First-principles data

ytterbium rhodium germanide (YbRh2Ge2) (space group #139) / DFT-r2SCAN / C11: 209 GPa / C12: 99.2 GPa / C13: 81.3 GPa / C33: 201 GPa / C44: 61.2 GPa / C66: 94.8 GPa
calcium thulium niobium oxide (Ca2TmNbO6) (space group #44), (001) surface / DFT-r2SCAN / surface energy: 0.86 J/m2
Pt2CuAl (space group Pmmm) / SevenNet-0 (machine-learned potential) (remark: without LO-TO splitting) / top zone-centre optical mode: 295 cm⁻¹
HfPd2 intermetallic (space group #63) / DFT-r2SCAN / real permittivity ε′ at 633 nm: 6.6 / imaginary part of the dielectric function at 633 nm: 18
Li2CaSiS4 (space group #121) / r²SCAN shifted to the HSE06 gap / n_⊥c (λ = 589 nm): 2.22 / n (E ∥ c, λ = 589 nm): 2.20
Ca3AgMg2 intermetallic (space group #123) / DFT-PBEsol / electronic DOS in a window of about ±0.2 eV centered on the Fermi energy: 0.843 states/eV per atom / VRH shear modulus G: 14.01 GPa / polycrystalline Young's modulus (Hill): 36.39 GPa / C11: 45.74 GPa / C12: 20.97 GPa / C13: 26.44 GPa
strontium osmium oxide (Sr3OsO6) (space group #2) / DFT-r2SCAN / avg. Bader vol. (Sr): 16.9 Å3 / avg. Bader vol. (Os): 9.9 Å3 / avg. Bader vol. (O): 14.4 Å3
CaMg2As2(0001) (P-3m1) grown on Si3N4(10-10) (P31c) / r²SCAN+rVV10 with HSE06 band edges / E_v(CaMg2As2) - E_v(Si3N4): 1.75 eV / E_c(CaMg2As2) - E_c(Si3N4): -2.55 eV
Ti3FeCo2 intermetallic (space group #123) / DFT-r2SCAN / titanium 3d density of states at the Fermi energy per eV per titanium atom: 0.52 / iron 3d density of states at the Fermi energy per eV per iron atom: 0.31 / cobalt 3d density of states at the Fermi energy per eV per cobalt atom: 0.19
calcium aluminum oxide (Ca6Al2O) (space group #12) / DFT-HSE06 (remark: doubtful: it includes the strain energy of another functional's geometry) / heat of formation: -0.72 eV per atom
Ta24Os5Au3 intermetallic (space group #21), (221) surface / DFT-r2SCAN / surface energy: 3.04 J/m2
zinc fluoride (ZnF3) (space group #221) / DFT-r2SCAN / unscreened Drude plasma frequency ħω_p: 3.49 eV / position of the lowest plasmon resonance: 3.46 eV / photon-energy span of the clear window above the plasmon: 11.05 eV / quasi-static Q_LSPR (−ε_1/ε_2) at 633 nm: 2.0 / solar energy absorption of an opaque layer: 25 % / visible light transmittance of a 10 nm film: 85 %
SrZnCoF6 (space group P-31c) / r²SCAN+U / heat of formation: -3.05 eV per atom
yttrium iridium germanide (YIrGe) (space group #129) / DFT-r2SCAN / real permittivity ε′ at 633 nm: 12 / imaginary part of the dielectric function at 633 nm: 18
amorphous SiAlON (21.5 at.% Si, 19.1 at.% Al, 35.1 at.% O and 24.4 at.% N) / r²SCAN+rVV10 (remark: a learned potential made the glass) / density: 2.883 g/cm^3 / Young modulus: 164.722 GPa / mean coordination of the cations: 4.131 / mean bond length ⟨d⟩: 1.764 angstrom / formation energy E_f: -2.215 eV per atom
hafnium nickel indium antimonide (Hf2Ni2InSb) (space group #122) / DFT-r2SCAN / distance to the convex hull: 0.0 meV per atom / cohesive energy: 5.14 eV per atom / density: 10.53 g/cm^3 / ΔH_f (incl. SOC): -0.642 eV per atom
MgCu8In3 intermetallic (space group #156) / DFT-r2SCAN / CIELAB lightness: 89 / colour parameter a*: -1 / b*: 4 / C*: 4
Cs2VIBr5 (space group I4mm) / DFT-HSE06 / calculated E_g^dir: 1.32 eV
Ru2SbAs3 (space group Pm) / r²SCAN shifted to the HSE06 gap / refractive index at 589 nm nearly normal to the ab plane: 4.56 / RI at 589 nm (along b): 4.44 / index of refraction at 589 nm along a principal axis tilted 7° from a: 5.18
D022 VAl3 (space group I4/mmm), +6.75% shear strain between [100] and [001] / DFT-PBEsol (remark: without LO-TO splitting) / top zone-centre optical mode: 396 cm⁻¹
BaWO4 (space group I41/amd) / SevenNet-0 (machine-learned potential) / C11: 92.90 GPa / C12: 14.57 GPa / C13: 34.60 GPa / C33: 113.3 GPa / C44: 14.34 GPa
TiCoPtZn intermetallic (space group #216), (100) surface, terminated by a half-occupied layer of CoPt, with TiZn beneath / DFT-r2SCAN / change in distance of the outermost Co atoms from the slab midplane on relaxation: -0.24 angstrom / change in distance of the outermost Pt atoms from the slab midplane on relaxation: -0.20 angstrom
sodium silver sulfide (Na3AgS2) (space group #72), electrons as charge carriers / r²SCAN + SOC / Seebeck coefficient α for a doping density of 1e+18/cm³ at 900 K: -527 μV K⁻¹ / Seebeck coefficient α for a doping density of 1e+19/cm³ at 900 K: -330 μV K⁻¹ / Seebeck coefficient α for a doping density of 1e+20/cm³ at 900 K: -151 μV K⁻¹
barium hexachloroplatinate(IV) (space group #15), Cl self-interstitial (Cl_i) / r²SCAN+rVV10 with HSE06 band edges / number of unpaired spins in charge state +1: 0.00 / number of unpaired spins in charge state 0: 1 / number of unpaired spins in charge state -1: 0.00
Mn2Pd7Au3 (space group Fmmm) / DFT-r2SCAN / manganese 3d occupation number per atom: 5.4 / occupied Mn 3d band center relative to the Fermi level: -3.14 eV / palladium 4d occupation number per atom: 9.4 / occupied Pd 4d band center relative to the Fermi level: -2.38 eV / gold 5d occupation number per atom: 9.7 / occupied Au 5d band center relative to the Fermi level: -4.34 eV
ZrCl (space group P-3m1) / rVV10 / atomic volume: 22.5 Å^3/atom [experiment: ZrCl (R-3m): volume = 22.37 Å³/atom (diffraction)]
PtCuZn2 (space group I4/mmm) / DFT-r2SCAN / reflectance dip wavelength: 410 nm / reflectivity at the dip wavelength: 38 %
chromium boride (Cr3B4) (space group #71) / vdW-DF2 / heat of formation: -0.28 eV per atom [experiment: formation enthalpy = -281.2 kJ/mol (orthorhombic, 298 K)]
pure-silica zeolite A (silicon(IV) oxide) / DFT-HSE06 / calculated E_g^dir: 7.37 eV / calculated E_gap with SO coupling: 7.37 eV [experiment: SiO2 (P42/mnm): optical gap = 8.75 eV (single crystal, 290 K, optical absorption threshold); SiO2 (phase not stated): band gap = 9.0 eV (300 K)]
GaGeS3 (space group #12) / r²SCAN+rVV10 / compression modulus: 26 GPa
Ba3B6O11(OH)2 (space group Pc) / DFT-r2SCAN / compression modulus: 80 GPa
CaZnCdGaAl (space group #5) / DFT-r2SCAN / average distance from Cd to its 5 nearest neighbors: 2.723 angstrom